DFT results

Task: estimate the r2SCAN+rVV10 result for La4SbPSe2 (P2/m, monoclinic).
Answer: band centre from the Fermi level (filled shells, Sb 5p) -2.35 eV, electrons per atom (filled shells, P 3p) 3.8, band centre from the Fermi level (filled shells, P 3p) -2.60 eV, electrons per atom (filled shells, Se 4p) 4.5 and band centre from the Fermi level (filled shells, Se 4p) -4.17 eV

Task: estimate the r2SCAN+U result for LiMnO(PO4) (P-1, triclinic) (remark: without LO-TO splitting).
Answer: highest zone-center phonon 1098 cm⁻¹

Q: What does HSE06 give for BaCdCu (P-6m2, hexagonal)?
A: The density of states within about 0.2 eV of the Fermi level is 0.557 states/eV per atom, the mean Fermi velocity is 6.236 10⁵ m/s, the shear modulus (Hill average) is 5.84 GPa, the Young's modulus (Hill average) is 16.39 GPa, the elastic constant C11 is 41.42 GPa and the elastic constant C12 is 35.95 GPa.

Task: estimate the r2SCAN result for LaAuO2 (R-3m, rhombohedral).
Answer: nearest neighbours (Au–O) 2.00 Å and nearest neighbours (La–O) 2.44 Å

Task: estimate the r2SCAN result for La2Ni4AlSi3 (P-4m2, tetragonal).
Answer: theoretical band gap 0.00 eV

Task: estimate the PET-OMat-S (machine-learned potential) result for CaPd4Ga6 (P-6m2, hexagonal).
Answer: bulk modulus 94 GPa

Q: What does r2SCAN+rVV10 give for C4H5CdN2O4P (P21/c, monoclinic)?
A: The hole density of states mass is 2.7 m_e, the effective density of valence states at 300 K is 1.1e+20 per cm³ and the distance to the next valence band is 0.06 eV.

Task: estimate the r2SCAN result for Sr2PdIn7 (P-4m2).
Answer: density 6.58 g/cm³

Q: What does r2SCAN+rVV10 give for Ba2MgAsP (Cmc21, orthorhombic)?
A: The mean Bader charge (Ba) is 1.29 e, the mean Bader charge (Mg) is 1.55 e, the mean Bader charge (As) is -2.07 e and the mean Bader charge (P) is -2.05 e.

Task: estimate the r2SCAN result for SrPt3Al9 (R32, rhombohedral).
Answer: mean Bader charge (Sr) 1.26 e, mean Bader charge (Pt) -4.56 e and mean Bader charge (Al) 1.45 e

Q: What does GW (G0W0 from r2SCAN) give for KMgBi (P4/nmm, tetragonal) (at 4 gigapascals)?
A: The theoretical smallest direct gap is 1.833 eV.
As measured, KMgBi (P4/nmm) at ambient pressure has a band gap of 0.02 eV (single crystal, 5.2 K, scanning tunnelling spectroscopy).

Task: estimate the r2SCAN result for the RuFeIr3(001) surface (C2/m, monoclinic) (10.2-Å-thick slab) (remark: doubtful).
Answer: density of states within about 0.2 eV of the Fermi level 0.949 states/eV per atom, spin polarisation near the Fermi level -7.10 % and largest spin moment on one atom 2.874 μB

Task: estimate the r2SCAN result for KNa2BiBr6 (R3, rhombohedral).
Answer: lattice constant a 7.563 Å, lattice constant c 20.52 Å, density 3.790 g/cm³ and mean distance to the nearest neighbour 2.926 Å

Task: estimate the r2SCAN+SOC result for negative charge carriers (e⁻) in TaRuP (Pnma, orthorhombic) (remark: The undoped crystal's own electrons and holes change the coefficient by 10 μV/K or more up to 10²¹ per cm³ at 300 K, up to 10²¹ at 600 K and up to 10²¹ at 900 K, and the second set's often at heavier doping and lower temperature too. Those values hang on the overlap, and on giving electrons and holes the same relaxation time. r2SCAN can close a real gap. HSE06 gives these bands no gap).
Answer: Seebeck coefficient at 900 K (doping 1e+18 per cm³) -5 μV/K, Seebeck coefficient at 900 K (doping 1e+19 per cm³) -5 μV/K, Seebeck coefficient at 900 K (doping 1e+20 per cm³) -6 μV/K and Seebeck coefficient at 900 K (doping 1e+21 per cm³) -10 μV/K

Task: estimate the r2SCAN result for Tb2OSeF2 (P63/m) (at 300 K).
Answer: median speed (heat carriers along the worst direction) 1.9 km/s and median lifetime (heat carriers along the worst direction) 26 ps

Task: estimate the r2SCAN result for ScHfZnAl (P4mm, tetragonal).
Answer: net spin moment (with spin-orbit coupling) 0.14 μB per formula unit

Task: estimate the G0W0 from r2SCAN, with spin-orbit coupling where it matters, averaged at 300 K result for N-phase sodium niobium oxide (start: r²SCAN, carriers: electrons).
Answer: mean electron mass by G0W0 1.42 mₑ

Q: What does the RPA on formation and cohesion (on r2SCAN's orbitals) give for YZr5N4 (C2/m)?
A: The cohesive energy by the RPA is 6.77 eV per atom.

Q: What does r2SCAN+rVV10 give for the orthorhombic Nb2B3(010)/tetragonal MgF2(110) interface?
A: The shortest distance across is 2.18 Å and the interface dipole is 0.04 eV.

Task: estimate the SevenNet-l3i5 (machine-learned potential) result for Ni6Pd2Sn3Sb (Pmm2, orthorhombic) (under uniaxial strain of +0.5% in the [001] direction).
Answer: volume 16.4 Å³ per atom

Q: What does r2SCAN+rVV10 give for Cs2Tl2TeSe2 (C2/m, monoclinic)?
A: The energy above hull is 65 meV/atom, the cohesive energy is 2.82 eV/atom, the density is 5.54 g/cm³ and the formation energy with spin-orbit coupling is -0.779 eV/atom.

Q: What does r2SCAN+rVV10 give for melt-quenched amorphous Sn21.3In5.7Si3.3W3O66.7 (remark: a learned potential made the glass)?
A: The mean Born charge (In) is 3.51 e, the mean Born charge (O) is -2.05 e, the mean Born charge (Si) is 3.52 e, the mean Born charge (Sn) is 4.13 e and the mean Born charge (W) is 5.63 e.

Task: estimate the PBEsol result for the BaSr2Zn(110) surface (P4/mmm, tetragonal) (11.2-Å-thick slab).
Answer: work function 2.57 eV

Q: What does LC-ωPBE give for Y3Sc2Al3O12 (yttrium scandium aluminium garnet) (Ia-3d, cubic) (at the r2SCAN geometry)?
A: The theoretical least direct gap is 11.74 eV.
Measurements on Y3Sc2Al3O12 (Ia-3d) find a band gap of 6.0 eV (garnet, 298 K).

Q: What does r2SCAN give for CaPd4P2 (P42/mnm, tetragonal)?
A: The magnetic moment is 0.00 μB per atom.

Task: estimate the HSE06 result for Si→C substitution at the WSi2(110)/Si(111) junction interface (1.95×10¹⁴ atoms/cm²) (remark: a lone dopant may differ; an idealized interface; the same calculation in r2SCAN failed its lab check).
Answer: shift of the electron barrier (doped less clean) 0.44 eV

Task: estimate the r2SCAN result for MnSnS2 (R-3m).
Answer: bulk modulus 61 GPa

Task: estimate the r2SCAN+SOC result for holes in Ag2MgScF7 (Imm2, orthorhombic) (remark: The holes are so heavy that they may hop rather than move in bands, which the calculation assumes).
Answer: Seebeck coefficient at 300 K (doping 1e+18 per cm³) 790 μV/K, Seebeck coefficient at 300 K (doping 1e+19 per cm³) 592 μV/K, Seebeck coefficient at 300 K (doping 1e+20 per cm³) 393 μV/K and Seebeck coefficient at 300 K (doping 1e+21 per cm³) 194 μV/K

Q: What does GW (G0W0 from r2SCAN) give for Cs2AsTe3 (P21/c, monoclinic)?
A: The theoretical widest gap near the Fermi level is 1.922 eV and the theoretical gap between filled and empty levels is 1.922 eV.

Q: What does r2SCAN+D3(BJ) give for FrKBrCl (P2/m, monoclinic)?
A: The highest zone-centre vibration of the computed cell is 142.4 cm⁻¹.

Task: estimate the r2SCAN result for UAu2Al (Pnma).
Answer: states at the Fermi level per eV per atom of its element (U 6d) 0.57, states at the Fermi level per eV per atom of its element (U 5f) 1.20, states at the Fermi level per eV per atom of its element (Au 5d) 0.085 and states at the Fermi level per eV per atom of its element (Al 3p) 0.42

Q: What does HSE06 give for Pb2TeO5 (C2/c, monoclinic)?
A: The electronic permittivity is 5.02, the refractive index is 2.24, the birefringence is 0.080, the reflectance below the gap is 0.147 and the electronic polarisability is 16.2 Å³ per formula unit.